First-principles data

Within r2SCAN+D4, Se5 Ti1 (Fmm2, no. 42) (remark: only rough, in a semimetal) is found to have a ratio of the second-largest to the largest principal plasma energy of 0.48.
Cs2 O6 Os1 Tl3 (C2/m, no. 12) was studied in r2SCAN, where its μ0M equals 0.047 T and its electron spin polarisation at εF equals 100 %.
C20H28CoNa2O26 (P-1, no. 2) was studied in r2SCAN+U+rVV10, where its average volume per atom equals 9 Å3/atom.
Pt5Ga (P-62m) was studied in PBEsol, where its lowest Γ-point phonon frequency excluding acoustic modes (imaginary reported as negative) equals 55.90 cm-1.
Within r2SCAN+rVV10, As1 Au1 K1 Rb1 (Ama2, no. 40) is found to have a dNN(Au–As) of 2.50 angstrom, a dNN(K–As) of 3.39 angstrom and a dNN(Rb–As) of 3.44 angstrom.
Within r2SCAN + SOC, Mn1 N2 Ti1 (I41/amd, no. 141) is found to have a titanium orbital moment m_orb for S ∥ c of -0.005 μ_B and a titanium orbital moment m_orb for S ∥ a of -0.003 μ_B.
Bi2 Na1 O6 Ta1 (R3, no. 146) (-3% biaxial strain in the (10-10) plane) was studied in AM05, where its strain energy Es equals 8.323 meV atom⁻¹ and its average in-plane stress (σxx + σyy)/2 (tensile > 0) equals -3.180 GPa.
Within r2SCAN+rVV10, Zn2GaCr3Te8 (R-3m) (at 600 K) is found to have a frequency at 50% cumulative lattice thermal conductivity for 100 nm grains of 41 cm-1 and a frequency at 90% cumulative lattice thermal conductivity for 100 nm grains of 90 cm-1.
Within r2SCAN, Cu1 Mn2 N1 Ni1 (P4/mmm, no. 123) is found to have a N 2p orbital occupancy per atom of 4.4 and a band center ε_2p − EF of occupied N states of -6.53 eV.
Ta2PdSi2 (Immm) was studied in LDA, where its density of states N(E) averaged over approximately EF ± 0.4 eV equals 0.318 states/eV per atom.
ordered GeTe0.8Se0.2 (C2/m, no. 12) was studied in HSE06 + SOC, where its intrinsic conductivity per unit relaxation time (σ/τ) along the best-conducting principal axis at T = 600 K equals 0.61 ×10¹⁸ per Ω m s and its intrinsic conductivity per unit relaxation time (σ/τ) along the best-conducting principal axis at T = 900 K equals 3.5 ×10¹⁸ per Ω m s.
A neutral Ga vacancy (5-fold site) in Ag1 Cu4 Ga3 Y2 (P-4m2, no. 115) (30-atom cell, from the pure elements) was studied in LDA (remark: doubtful: it includes the strain energy of another functional's geometry), where its formation energy equals 1.7 eV.
C1 Ga1 Mn1 Nb1 (P-3m1, no. 164) was studied in r2SCAN, where its plasma frequency ωp equals 3.68 eV, its rms electron group velocity at EF equals 4.07 ×10⁵ m/s, its ρ0 × λ equals 17.0 ×10⁻¹⁶ Ω m², its minimum plasma energy ħω_p equals 2.06 eV, its max. plasma freq. equals 4.26 eV and its ρ0λ along the best axis equals 12.8 ×10⁻¹⁶ Ω m².
Within r2SCAN, Rh2 Sc1 Sn1 (I4/mmm, no. 139) is found to have a mass density of 9.36 g/cm3, an E_hull (compound itself excluded from the hull) of -68 meV atom⁻¹, an atomisation energy per atom of 5.46 eV/atom and a N(EF) of 0.30 per eV per atom.
Al1 Li1 N4 W2 (Pnnm, no. 58) was studied in the RPA on the bulk modulus (on r2SCAN's orbitals), where its bulk modulus K calculated within the RPA equals 283 GPa.
Within r2SCAN, C1 Cr3 Ge1 (Cmcm, no. 63) is found to have a mass density of 6.77 g/cm3, an E_hull (compound itself excluded from the hull) of -6 meV atom⁻¹, an atomisation energy per atom of 4.43 eV/atom and a N(EF) of 0.45 per eV per atom.
Al1 C2 Sn1 Ti4 (P-6m2, no. 187) was studied in r2SCAN, where its real permittivity ε′ at 633 nm equals 4.4 and its imaginary dielectric function ε2(633 nm) equals 18.
A S atom occupying a F lattice site in F7 K3 Zn2 (I4/mmm, no. 139) (site 4e at 0 0 0.31, in the growth that favours it most) was studied in r2SCAN with HSE06 band edges (remark: further charges may be stable), where its defect formation energy with EF halfway between the VBM and CBM equals 2.49 eV.
Within r2SCAN+rVV10, ordered FeSb0.5As1.5 (P21, no. 4) is found to have a bulk modulus B of 112 GPa.
a Cu13 Pt2(010) slab (P-1, no. 2) (10.7 Å film) was studied in PET-OMAD-S (machine-learned potential), where its surface energy per unit area equals 2.0 J m-2.
Ga2 Ta1 (I41/amd, no. 141) was studied in r2SCAN, where its Ta 5d orbital occupancy per atom equals 4.2, its band center ε_5d − EF of occupied Ta states equals -2.83 eV, its Ga 4s orbital occupancy per atom equals 1.0, its band center ε_4s − EF of occupied Ga states equals -7.43 eV, its Ga 4p orbital occupancy per atom equals 2.1 and its band center ε_4p − EF of occupied Ga states equals -4.43 eV.
Within r2SCAN, Tb4 Zn13 (Im-3m, no. 229) is found to have a mass density of 7.95 g/cm3, an E_hull (compound itself excluded from the hull) of 89 meV atom⁻¹ and a N(EF) of 0.61 per eV per atom.
Experimentally, SrFe4Sb12 (Im-3) has a bulk modulus of 91 GPa (filled skutterudite, 300 K, high-pressure synchrotron powder XRD). Within r2SCAN, filled skutterudite SrFe4Sb12 is found to have a volume dependence of the magnetic moment, ∂ln m/∂ln V of 4.03 and a K of 71.6 GPa.
an ordered CdTe0.25Se0.75(210) slab (P-43m, no. 215) (top layer a half-occupied layer of Se, then Cd, Te (out of TeSe) and Cd, from the bulk band edges) was studied in r2SCAN+rVV10, where its valence band maximum below the vacuum level equals 6.4 eV.